Crystal & Space group & Case & lab value & Theory & Remark & Result \\
\hline
hexagonal Sc₃CoAl₃Si₂ & P6̄2m, #189 & - & - & r2SCAN & - & incompressibility 115 GPa \\
monoclinic Ti₈Bi₂Sb & C2/m, #12 & - & - & r2SCAN & - & calculated band gap including spin-orbit coupling 0.00 eV \\
CaMgCdCl6 & P-31c & - & - & r2SCAN+rVV10 & - & hole effective mass mh* in the (001) plane 12 m₀; mh* along c 3.8 m₀ \\
Sr4Au2N & I4/mmm & - & - & r2SCAN & - & VLT (10 nm film) 57 %; hyperbolic spectral bandwidth Δ(ħω) 0.00 eV; average interband contribution to Im(ε) in the 800–2500 nm range 18 \\
triclinic Hf₃ZrO₈ & P1, #1 & - & - & HSE06 & - & calculated smallest direct band-gap energy Eg,dir 6.05 eV; calculated band gap including spin-orbit coupling 5.76 eV \\
orthorhombic K₂PO₃F & Pnma, #62 & - & volume = 16.29 Å³/atom (diffraction) & r2SCAN & - & volume per atom 16.1 Å³ per atom \\
tetragonal La₂IrPt₃As₄ & P4̄m2, #115 & - & - & r2SCAN & - & number of electrons in occupied 5d states per Pt atom 8.8; EF-referenced center of mass of the occupied Pt 5d partial DOS -4.13 eV; number of electrons in occupied 4s states per As atom 1.6; EF-referenced center of mass of the occupied As 4s partial DOS -11.96 eV; number of electrons in occupied 4p states per As atom 3.5; EF-referenced center of mass of the occupied As 4p partial DOS -4.68 eV \\
monoclinic Sr₃ScZr₂As₆ & C2/m, #12 & - & - & r2SCAN+rVV10 & - & unsigned quadrupole coupling constant (QCC) of Zr 4.99 MHz; max. NQR freq. (Zr) 1.50 MHz \\
trigonal Zr₃TiC₂Sb₂ & P3m1, #156 & - & - & r2SCAN & - & zirconium 4d density of states at the Fermi energy per eV per zirconium atom 0.59; titanium 3d density of states at the Fermi energy per eV per titanium atom 1.04; carbon 2p density of states at the Fermi energy per eV per carbon atom 0.095; antimony 5s density of states at the Fermi energy per eV per antimony atom 0.025; antimony 5p density of states at the Fermi energy per eV per antimony atom 0.56 \\
orthorhombic NbCl₂BrI & Immm, #71 & neutral vacancy on the I sublattice (V_I), supercell size: 30 atoms & - & vdW-DF-cx & - & calculated maximum bandgap in the neighbourhood of the Fermi energy 0.900 eV; calculated energy gap between occupied and unoccupied states 0.000 eV \\
tetragonal Rh₃InAl₂ & P4/mmm, #123 & - & - & r2SCAN & - & CIELAB lightness L* 76; CIELAB a* 0.00; colour coordinate b* 3; chroma C* 3 \\
Ti (0001) (P6₃/mmc)/TiNb₃O₆ (101̄1) (R3̄) interface & - & - & - & r2SCAN+rVV10 with HSE06 band edges & this method failed a lab check: a barrier's change between two metals on one substrate & electron Schottky barrier 0.44 eV; hole Schottky barrier 0.91 eV \\
triclinic C₇H₁₅B₁₀CoS₂ & P1̄, #2 & - & - & r2SCAN+rVV10 & - & number of electrons in occupied 3d states per Co atom 7.5; occupied Co 3d band center relative to the valence band maximum -1.89 eV; number of electrons in occupied 2p states per B atom 2.3; number of electrons in occupied 2p states per C atom 3.0; number of electrons in occupied 1s states per H atom 0.8; occupied H 1s band center relative to the valence band maximum -4.73 eV \\
(Nb₂O₅)₀.₃₇₉(TiO₂)₀.₃₃₁(HfO₂)₀.₂₉ glass & - & - & - & r2SCAN with HSE06's shift & a learned potential made the glass & calculated E_Tauc 4.162 eV; refractive index at 633 nm 2.260 \\
CrBrI2 & Ama2 & - & - & r2SCAN+rVV10 & not the ground state & lattice constant a 6.478 Å; lattice constant b 6.928 Å; c lattice constant 11.84 Å; density 4.823 g/cm3; mean distance to the closest neighbouring atom 2.625 Å; shortest distance between chromium and a neighbouring atom 2.531 Å \\
tetragonal SrAu₂Ge₂ & P4/nmm, #129 & (1 1 0) face, 4.4 Å slab & - & r2SCAN & - & work function 3.32 eV \\
CoNi6Sn & P-6m2 & - & - & r2SCAN & - & interband contribution to ε2 at 0.5 eV 113; interband contribution to ε2 at 0.75 eV 71; interband contribution to ε2 at 1 eV 48; interband contribution to ε2 at 1.25 eV 37; interband contribution to ε2 at 1.5 eV 34; interband contribution to ε2 at 2 eV 22 \\
trigonal CdMg₂ZnS₄ & P3m1, #156 & 40% unlike-species pairs, P3m1 ordering & - & SCAN+rVV10 & doubtful: it includes the strain energy of another functional's geometry & total energy with respect to the P3m1 configuration with 20% unlike-atom pairs 0.071 meV atom⁻¹ \\
trigonal Ti₃MnGa₂C₂ & P3m1, #156 & - & - & r2SCAN & - & worst-axis resistivity scaling figure of merit ρ0 × λ 77.4 ×10⁻¹⁶ Ω m² \\
monoclinic V₃SCl₇ & Cm, #8 & - & - & r2SCAN+U+rVV10 shifted to the HSE06 gap & - & calculated E_onset − Eg 0.08 eV; direct optical absorption onset E_onset at 10 μm⁻¹ 2.71 eV; linear absorption coefficient (direct transitions, 589 nm) 0.00 per μm; maximum theoretical PV efficiency for a 0.5-micrometer-thick absorber (direct absorption only) 9.9 % \\
antiperovskite Mn₃GaC & - & - & saturation moment per atom = 0.852 μB (cubic perovskite, ferromagnetic cubic phase) & optB86b-vdW & the magnetic order is undecided & net magnetic moment μ 0.80 μ_B/atom \\
orthorhombic MgZnSe₂ & Pmc2₁, #26 & - & - & r2SCAN+rVV10 and r2SCAN & - & dominant Raman mode frequency 57 1/cm; area percentage of the strongest Raman peak 22; Raman efficiency of the strongest peak 18 ×10⁻⁹ per cm per sr; differential Raman cross section per unit volume summed over all lines 80 ×10⁻⁹ per cm per sr; average electronic permittivity εel 5.16 \\
gamma-TaON & - & H interstitial (Hᵢ) & - & HSE06 & - & (+1/−1) thermodynamic transition level above the valence band edge 3.19 eV; (+1/−1) thermodynamic transition level below the conduction band edge 0.18 eV \\
trigonal MgThUO₆ & P3̄1c, #163 & - & - & r2SCAN & - & volume per atom 14.2 Å³ per atom \\
monoclinic Li₃Sc(BO₃)₂ & P2₁/c, #14 & mobile holes (h⁺) & - & HSE06 with spin–orbit coupling & - & peak relaxation-time-normalized power factor at 300 K 13 ×10¹⁰ W/(m K² s); peak relaxation-time-normalized power factor at 600 K 22 ×10¹⁰ W/(m K² s); peak relaxation-time-normalized power factor at 900 K 23 ×10¹⁰ W/(m K² s) \\
InAl2N3 & P3m1 & - & - & PBEsol & without LO-TO splitting & highest optical phonon frequency at Γ 780 1/cm \\
K2TlVO4 & Pmmn & - & - & HSE06 & - & calculated Eg 4.39 eV \\
trigonal Sn₃Pt₂S₈Se₂ & P3m1, #156 & -1.5% strain along the [112̄0] axis, no transverse cell relaxation & - & optPBE-vdW & - & total energy per atom referenced to zero strain 2.301 meV atom⁻¹; uniaxial tensile stress (negative in compression) -2.043 GPa \\
triclinic MgMnV(PO₄)₂F₂ & P1, #1 & - & - & r2SCAN+U & - & formation energy per atom -2.68 eV per atom \\
SrRh2Ga2 & Fddd & electrons & - & HSE06 with spin–orbit coupling & - & Seebeck coefficient α for a doping density of 1e+18/cm³ at 300 K -126 μV K⁻¹; Seebeck coefficient α for a doping density of 1e+19/cm³ at 300 K -271 μV K⁻¹; Seebeck coefficient α for a doping density of 1e+20/cm³ at 300 K -178 μV K⁻¹; Seebeck coefficient α for a doping density of 1e+21/cm³ at 300 K -83 μV K⁻¹ \\
orthorhombic Zr₂NbB₄ & Immm, #71 & - & - & MS-B86bl & doubtful: it includes the strain energy of another functional's geometry & formation energy per atom -0.79 eV per atom \\
CuGeAs2 & I-42d & - & - & optPBE-vdW & - & formation energy per atom 0.02 eV per atom \\